Calculated properties

When V3Ir (Pm-3n) is measured, the Debye temperature is 460 K (A15).
Task: estimate the rVV10 result for A15 V3Ir in Pm-3n.
Answer: longitudinal speed of sound 6.18 km/s, transverse speed of sound 3.40 km/s and Debye temperature 467 K

Experimentally, La3Te4 (I-43d) has a Debye temperature of 205 K (calorimetric, low-temperature heat capacity).
Task: estimate the MS2 result for cubic La3Te4 in I-43d.
Answer: longitudinal speed of sound 3.65 km/s, transverse speed of sound 1.99 km/s and Debye temperature 209 K

Q: What does r2SCAN+rVV10 give for a-Si–Al–Mg–B–O–N (15.5 at.% Si, 11.5 at.% Al, 10.2 at.% Mg, 7.1 at.% B, 29.6 at.% O and 26.2 at.% N) (remark: a learned potential made the glass)?
A: The longitudinal speed of sound is 8.09 km/s and the transverse speed of sound is 4.56 km/s.

Task: estimate the r2SCAN+rVV10 result for amorphous Si80B20 oxynitride with 40% N (remark: a learned potential made the glass).
Answer: longitudinal speed of sound 7.82 km/s and transverse speed of sound 4.51 km/s

Experiment gives LiCl (Fm-3m) a longitudinal speed of sound of 5.26 km/s (298 K), a transverse speed of sound of 3.108 km/s (rock salt, 300 K, Hill average of single-crystal constants, ultrasonic pulse) and a Debye temperature of 429 K (NaCl structure, from elastic constants, near 0 K).
Task: estimate the RPBE result for rock-salt lithium chloride.
Answer: longitudinal speed of sound 5.05 km/s, transverse speed of sound 2.92 km/s and Debye temperature 361 K

As measured, Mg2Pb (Fm-3m) has a Debye temperature of 244 K.
Task: estimate the r²SCAN result for Mg2Pb in Fm-3m.
Answer: longitudinal speed of sound 4.03 km/s, transverse speed of sound 2.49 km/s and Debye temperature 274 K

Task: estimate the r2SCAN+rVV10 result for amorphous Si76B24 oxynitride with 76% N (remark: a learned potential made the glass).
Answer: longitudinal speed of sound 9.28 km/s and transverse speed of sound 5.34 km/s

Q: What does r2SCAN+D4 give for NaAlGe in P4/nmm?
A: The longitudinal speed of sound is 4.96 km/s, the transverse speed of sound is 2.92 km/s and the Debye temperature is 347 K.

Q: What does r2SCAN+rVV10 give for amorphous Si50B45K5 oxide (remark: a learned potential made the glass; the cells have voids)?
A: The longitudinal speed of sound is 4.51 km/s and the transverse speed of sound is 2.73 km/s.